First-principles data

Within r²SCAN, KNa(IO3)2 in R3 is found to have a hydrostatic piezoelectric coefficient of 29.8 pC/N, a least principal strain coefficient in a field along the polar axis of -10.2 pC/N, a largest piezoelectric shear coefficient of 47.1 pC/N and a largest coupling of a shear thickness vibration of 20.7 %. Within r²SCAN, hexagonal UO3 in P6/mmm, hexagonal is found to have a volume of 19 Å³/atom. When UO3 (Pm-3m) is measured, the volume is 17.82 Å³/atom (diffraction). Within GGA-PBEsol, trigonal TaMoN in P3m1, trigonal is found to have a lowest optical phonon at the zone centre (negative if imaginary) of 104.8 cm⁻¹, a resistivity from phonons at 300 K (in the basal plane) of 37.38 μΩ cm, a resistivity from phonons at 300 K (along c) of 26.31 μΩ cm, an electron-phonon coupling constant λ of 1.322 and an electrons' mean free path at 300 K of 2.197 nm. Within GGA-PBE, 4H-Ag in P63/mmc (-1.5% biaxial strain in the (0001) plane) (remark: doubtful) is found to have an energy relative to the unstrained cell of 4.180 meV/atom. hexagonal CaOs2 in P63/mmc, hexagonal was studied in r²SCAN, where its density equals 13.18 g/cm³, its cohesive energy equals 6.04 eV/atom and its states at Fermi level equals 0.81 per eV per atom. KNaGeB3 in R-3m was studied in r²SCAN, where its density equals 2.62 g/cm³, its energy above competing phases equals 80 meV/atom and its cohesive energy equals 4.15 eV/atom. tetragonal TaSi2C3 in I-4m2, tetragonal was studied in rSCAN, where its density of states within about 0.2 eV of the Fermi level equals 0.357 states/eV per atom. Within r²SCAN, tetragonal Mg5Ni3Mn4O7 in P4/mmm, tetragonal (remark: the magnetic order is undecided) is found to have a magnetic moment of 1.0 μB/atom. BaThO3 in Pnma (temperature: 300) was studied in r²SCAN, where its share of the heat-carrying phonons' scattering that is by four-phonon collisions at 300 K by the Boltzmann equation in r2SCAN equals 14 % and its free path beyond which half of the heat is carried at 300 K by the Boltzmann equation in r2SCAN equals 33.4 nm. A sheet of orthorhombic Sb2Se3 in Pnma (1 layer) was studied in optB88-vdW, where its cleavage energy equals 0.5 J/m2. tetragonal K2NaPO4 in I-42m, tetragonal (gap: G0W0) was studied in the Bethe-Salpeter equation (on r2SCAN's bands), where its binding energy of the lowest singlet exciton by the Bethe-Salpeter equation equals 1.329 eV, its height of the first bright exciton above the lowest singlet equals 717 meV, its total oscillator strength of the first bright exciton equals 0.52 per nm³, its best-polarised oscillator strength of the first bright exciton equals 0.8 per nm³ and its height of the lowest singlet exciton above the lowest triplet equals 134.3 meV. Within HSE, monoclinic double perovskite Sr2MnTeO6 is found to have a calculated least direct gap of 2.82 eV, a density of 5.80 g/cm³ and an energy above competing phases of -25 meV/atom. NaYMo2O8 in P422 was studied in r²SCAN, where its shear modulus equals 37 GPa and its Young's modulus equals 96 GPa. Li2FeCrO4 in P2/c was studied in r2SCAN+U, where its density equals 4.43 g/cm³ and its energy above competing phases equals 25 meV/atom. orthorhombic BaPbBr3Cl in Pmc21, orthorhombic was studied in PBE0, where its calculated least direct gap equals 4.86 eV, its calculated band gap with spin-orbit coupling equals 4.04 eV and its density equals 5.37 g/cm³. Within GGA-PBE, P in Pm-3m is found to have a volume of 15 Å³/atom. As measured, P (Cmce) has a volume of 19.03 Å³/atom (293 K, diffraction).